DFT results

ordered Hf0.5Zr0.5O2 (space group #7), Ta_Hf–Va_Zr, ordered alloy
functional: HSE06
remark: Ta_Hf–v_Zr can rearrange into a lower defect
E(-/3-) - E_VBM: 1.80 eV
E_CBM - E(-/3-): 3.78 eV
E(3-/4-) - E_VBM: 5.27 eV
E_CBM - E(3-/4-): 0.32 eV

Ti3Zn2Sn (space group #123)
functional: HSEsol
mean atomic volume: 16.1 A^3/atom

Nd3AuO (space group #63)
functional: HSE06
remark: 4f levels left out
calculated bandgap energy: 0.00 eV

NiAu2Sb6 (space group P-31m)
functional: r²SCAN+rVV10
Ni 3d electron count per atom (filled states): 8.9
Ni 3d-band center vs. EF (occupied states): -2.25 eV
Au 5d electron count per atom (filled states): 9.5
Au 5d-band center vs. EF (occupied states): -5.51 eV
Sb 5s electron count per atom (filled states): 1.8
Sb 5s-band center vs. EF (occupied states): -9.43 eV

parahilgardite (Ca2B5O9Cl·H2O)
functional: r2SCAN
conduction-band density-of-states effective mass: 0.59 m₀
electron effective density of states (Nc) at 300 K: 1.1e+19 cm^-3
energy offset of the second conduction band from the first: 0.24 eV
effective hole mass: 17 m₀
density of states effective mass of holes: 10 m₀
Nv at 300 K: 8e+20 cm^-3

BiTa2O6F (space group #74)
functional: r2SCAN
dNN(Ta–O): 1.96 Å
dNN(Bi–F): 2.23 Å

Ca2La2PdPt2 (space group #12)
functional: r2SCAN
plasma frequency: 2.86 eV
rms Fermi velocity ⟨v_F²⟩^(1/2): 4.16 ×10⁵ m/s
λ × ρ0: 27.1 ×10⁻¹⁶ Ω m²
ħω_p,min: 2.48 eV
Drude plasma energy (maximum over directions): 3.31 eV
electrical resistivity times electron mean free path (ρ·λ) for transport along the best axis: 20.6 ×10⁻¹⁶ Ω m²

SrCa3Hf4O12 (space group #6)
functional: r2SCAN
remark: signs depend on the cell's orientation
piezoelectric coefficient d11: -1.1 pC/N
piezoelectric coefficient d12: 0.5 pC/N
piezoelectric coefficient d13: 0.5 pC/N
piezoelectric coefficient d15: 1.5 pC/N
piezoelectric coefficient d24: 0.7 pC/N
piezoelectric coefficient d26: -1.9 pC/N

SbP2 (space group #12)
functional: r²SCAN+rVV10
shear modulus μ: 15.3 GPa
Young's modulus of elasticity: 39.1 GPa
Poisson ratio: 0.28
ρ_calc: 4.12 g/cc
bulk modulus B: 23.0 GPa
universal anisotropy: 14

CdZn6S7 (space group #160), [11-20]–[0001] shear strain: +1.8%
functional: HSE06
min. optical phonon freq. at Γ (imag. as negative): 32.38 cm^-1

Ba2AuCu (space group #160), +1.2% uniaxial strain parallel to [1-100]
functional: r2SCAN
min. optical phonon freq. at Γ (imag. as negative): 45.42 cm^-1

AlB2-type CrB2 (space group P6/mmm), +2% biaxial strain in the (0001) plane, other dimensions held
functional: PBEsol+DMFT
maximum dynamically screened moment of a d shell in the paramagnetic state: 0.908 μ_B
largest unscreened (instantaneous) d-shell local moment: 2.078 μ_B
quasi-particle mass in units of the bare band mass: 2.082

Nb2Cr4Si5 (space group #72)
functional: r2SCAN
remark: One compound that might be among its lowest competing phases, Nb3Cr8Si8 (from the Materials Project, space group Pnma, with 76 atoms in its primitive cell), went uncalculated, so the energy above the hull may be too low
E_hull: 0.0 meV per atom

YAg2Al2 (space group #129)
functional: r2SCAN
bulk modulus: 91 GPa

NdOCl (space group P4/nmm), (103) surface, ending in Cl over NdO, from the bulk band edges
functional: HSE06
remark: 4f levels left out
CBM depth below vacuum: 1.15 eV

Cs2AgAsTe4 (space group #70), (011) slab
functional: r²SCAN+rVV10
surface formation energy: 0.21 J/m^2

tetragonal cesium strontium chloride, (100) slab, 3.9 Å slab
functional: HSE06+BSE
lowest direct exciton binding energy: 2.556 eV
optical gap (lowest bright exciton): 2.840 eV

Zr6AuAg (space group Pm-3)
functional: LDA
density of states within about 0.2 eV of the Fermi energy: 1.208 states/eV per atom

NbPd12In3 (space group #123)
functional: r2SCAN
plasma frequency: 3.33 eV
rms Fermi velocity ⟨v_F²⟩^(1/2): 4.48 ×10⁵ m/s
λ × ρ0: 22.5 ×10⁻¹⁶ Ω m²
ħω_p,min: 2.02 eV
Drude plasma energy (maximum over directions): 3.82 eV
electrical resistivity times electron mean free path (ρ·λ) for transport along the best axis: 17.7 ×10⁻¹⁶ Ω m²

CoPtNiAl3 (space group #123), Li_Ni, substituted fraction x = 1/8
functional: PBEsol
substitution energy E_sub: 1.02 eV

V2CuAu (space group #99)
functional: r2SCAN
ΔHf: -0.02 eV/atom

CsLuS2 (space group #166), electrons
functional: r²SCAN+SOC
600 K Seebeck coefficient when doped to 1e+18 carriers per cubic centimeter: -597 uV/K
600 K Seebeck coefficient when doped to 1e+19 carriers per cubic centimeter: -399 uV/K
600 K Seebeck coefficient when doped to 1e+20 carriers per cubic centimeter: -209 uV/K
600 K Seebeck coefficient when doped to 1e+21 carriers per cubic centimeter: -68 uV/K

CdHgMn2Te4 (space group #156), at the lattice parameters of CdHgZn2Te4
functional: AM05
magnetic moment per atom: 1.25 μ_B/atom

Pnma Ni2Ge(001) on Fm-3m Cu(100), fit 2
functional: r²SCAN+rVV10
work of separation: 3.67 J/m^2
shortest interfacial contact distance: 2.36 Å
ΔΦ (Ni2Ge relative to Cu): 0.227 eV

high-temperature clinoenstatite (magnesium metasilicate), Si_i, at the chemical potential limit most favorable to the defect
functional: r²SCAN with HSE06 band edges
remark: further charges may be stable
formation energy for EF in the middle of the band gap: 4.16 eV

Lu2Cr2C3 (space group #12), (001) slab, outermost layer Lu, subsurface C
functional: r2SCAN
outward displacement of the outermost Lu atoms relative to the slab centre: -0.07 Å

CrRh3 (space group #221), ε = +3.6% along [111], all other strain components zero
functional: PBEsol+DMFT
maximum dynamically screened moment of a d shell in the paramagnetic state: 2.332 μ_B
largest unscreened (instantaneous) d-shell local moment: 3.043 μ_B

La5Ga2Sn (space group #140)
functional: r2SCAN
resistivity–mean free path product along the worst axis: 53.8 ×10⁻¹⁶ Ω m²
charge-current spin polarization Pj: -8 %

Sb2Te2S (space group R-3m), N on S's site
functional: HSE06
E(0/-) - E_VBM: 0.00 eV
E_CBM - E(0/-): 0.46 eV

SrCuO6I (space group #163), (0001)-plane biaxial strain: -3%
functional: PBEsol+DMFT
maximum dynamically screened moment of a d shell in the paramagnetic state: 1.534 μ_B
largest unscreened (instantaneous) d-shell local moment: 1.631 μ_B

C4H5NO4Se (space group #2)
functional: DD-PBE0
calculated bandgap energy: 5.62 eV

Nb4Ge2CN (space group #164)
functional: r2SCAN
Re(ε) at 633 nm: -5.4
imaginary part of the dielectric function at 633 nm: 23